First-principles data

| formula | symmetry | system | method | remark | calculated E_g [eV] | experiment |
|---|---|---|---|---|---|---|
| Sr2Mn2Sb2O | P63/mmc | - | HSE06 | - | 1.31 | - |
| lutetium cobalt oxide LuCoO2 | R-3m | - | HSE06 | - | 1.96 | - |
| Mo3Sb4AsTe2 | I4/mmm | - | HSE06 with spin-orbit coupling | - | 1.13 | - |
| yttrium palladium arsenide YPd5As | P4/mmm | - | r²SCAN | - | 0.00 | - |
| K2LiGaBi2 intermetallic | Ibam | - | HSE06 | - | 0.61 | - |
| Cd2ZnSSe2 | Cmc21 | - | r2SCAN50 | - | 4.50 | - |
| cesium lead chloride Cs2PbCl4 | I4/mmm | - | HSE06 | - | 3.29 | - |
| calcium magnesium vanadium oxide CaMg14VO16 | P4/mmm | - | HSE06 | - | 3.07 | - |
| bismuth nickel telluride BiNi2Te2 | R-3m | - | r2SCAN+rVV10 | - | 0.00 | - |
| Pr2MgPdO6 | P21/c | - | r²SCAN | 4f levels left out | 2.09 | - |
| Cr4AuGeC2 | P-6m2 | - | r²SCAN | - | 0.00 | - |
| cesium cerium sulfide CsCeS2 | R-3m | - | HSE06 | - | 2.83 | - |
| Ga0.364Al0.636As | F-43m | random alloy | HSE06 | - | 2.07 | - |
| Mg2HfZr3N6 | C2/m | - | r²SCAN | - | 0.00 | - |
| zirconium germanide Zr3Ge | P42/n | - | r²SCAN | - | 0.00 | band gap = 0 eV (tP32 (Ti3P), a metal, no gap) |
| C12H12N2O2S | P-1 | - | HSE06 | - | 2.74 | - |
| C6H6Br3N | P21/m | - | HSE06 | - | 4.52 | - |
| zirconium molybdenum nitride ZrMoN2 | R-3m | - | HSE06 | - | 0.00 | - |
| In5P3AsSb | Cm | +2.25% biaxial strain in the (001) plane | PBE0-1/3 | - | 1.47 | - |
| Mg4La6GaSn | Cmmm | 1 + 1 superlattice | SOGGA | - | 0.00 | - |
| Ag2ZnSiO4 | Pc | under biaxial strain of +1.5% in the (010) plane | DD-PBE0 | - | 2.55 | - |
| tricalcium tellurate | R3 | - | HSE06 | - | 5.26 | - |
| SrThN2 | R-3m | - | HSE06 | - | 1.90 | - |
| C54 titanium disilicide | - | under biaxial strain of +0.8% in the (100) plane | HSE06 | - | 0.00 | unstrained TiSi2 (Fddd): band gap = 0 eV (a metal, no gap) |
| BiNiAtO6 | P-31c | - | HSE06 | - | 1.19 | - |
| ordered InTe0.25Se0.25S0.5 | P1 | - | PBEsol0 | - | 2.00 | - |
| Pb2HgCrO6 | P-1 | - | HSE06 | - | 2.76 | - |
| ZrGe2C3 | Imm2 | - | GW (G0W0 from r2SCAN) | - | 1.29 | - |
| calcium mercury bromide CaHgBr2 | R-3m | - | HSE06 | - | 3.75 | - |
| C5H8ClN5O6 | P-1 | - | HSE06 | - | 3.65 | - |
| scandium niobium selenide ScNb3Se6 | P63/mcm | - | HSE06 | - | 0.45 | - |
| stannite CuZn2GaS4 | - | - | HSE06 | - | 2.65 | - |